Calculated properties

- As2Se3 [R-3]: r²SCAN+rVV10 formation energy -0.05 eV per atom [experiment: As2Se3 (phase not stated): formation enthalpy = -102.6 kJ/mol]
- Zn(0001)/YB6(111) (calcium hexaboride structure) stack: r²SCAN+rVV10 work of separation 1.04 J/m², work of adhesion (at most twice the metal's surface energy) 1.04 J/m², spacing 2.23 Å
- Ba5Ru2O11 [C2/c]: r2SCAN rms displacement at 298 K (O, a) 0.121 Å, rms displacement at 298 K (O, b) 0.148 Å, rms displacement at 298 K (O, c) 0.097 Å
- inverse spinel CuFe2O4 [Imma]: r²SCAN+U (remark: without LO-TO splitting) highest zone-center phonon frequency 698 cm⁻¹ [experiment: CuFe2O4 (I41/amd): highest zone-centre phonon = 696 cm⁻¹ (powder, nanostructure, Raman spectroscopy at room temperature)]
- Ru4NiP3 [P63mc]: r2SCAN bulk modulus 242 GPa
- Hf2PdNi3Al2 [P3m1], neutral Ni-on-Al antisite (next to 6 Ni), 32-atom cell: HSE06 density of states within about 0.4 eV of the Fermi level 0.437 states/eV per atom
- amorphous C3H2 (mass density 2.391 g cm⁻³): r²SCAN+rVV10 (remark: a learned potential made the glass; the glass is under strong stress) Cahill-Pohl minimum thermal conductivity at 300 K 2.1 W/(m K), Cahill-Pohl minimum thermal conductivity at high temperature 5.2 W/(m K), longitudinal speed of sound 13.2 km/s, transverse speed of sound 7.57 km/s
- Fd-3m Si(100) on Pca21 PtGeSe(010): r²SCAN+rVV10 work of separation 1.83 J/m², shortest distance across 2.32 Å, interface dipole -0.32 eV
- ZnNiSnO(PO4)2 [Pnma]: r²SCAN+U magnetisation 0.14 T
- Zn2Pd8Rh [C2/m]: r2SCAN field gradient Vzz (Rh) 1.80 ×10²¹ V/m², field gradient's asymmetry (Rh) 0.29, field gradient Vzz (Zn) 0.42 ×10²¹ V/m², field gradient's asymmetry (Zn) 0.39, quadrupole coupling size (Zn) 1.23 MHz, highest NQR line (Zn) 0.357 MHz
- BiTa3P6O24 [R3]: r2SCAN highest polar longitudinal frequency 1260 cm-1
- (1-11) Cd3MgSb2As6 surface [P1]: r²SCAN+rVV10 surface energy 0.64 J/m²
- NaCrC2O6 [R-3]: r²SCAN+U magnetisation 0.34 T
- AlKF4 [P21/m], electron transport: r²SCAN with spin–orbit coupling highest power factor over relaxation time (300 K) 3.2 ×10¹⁰ W/(m K² s), highest power factor over relaxation time (600 K) 8.8 ×10¹⁰ W/(m K² s), highest power factor over relaxation time (900 K) 16 ×10¹⁰ W/(m K² s)
- La5Sn3Cl [P63/mcm]: r2SCAN interband ε2 (0.5 eV) 21, interband ε2 (0.75 eV) 18, interband ε2 (1 eV) 23, interband ε2 (1.25 eV) 18, interband ε2 (1.5 eV) 16, interband ε2 (2 eV) 14
- VPbKBr6 [P-31c]: r²SCAN+U+rVV10 electron density of states mass 12 m_e, effective density of conduction states at 300 K 1e+21 per cm³, distance to the next conduction band of its spin 0.00 eV, distance to the conduction bottom of the other spin 1.31 eV, hole mass 4.3 m_e, hole density of states mass 6.1 m_e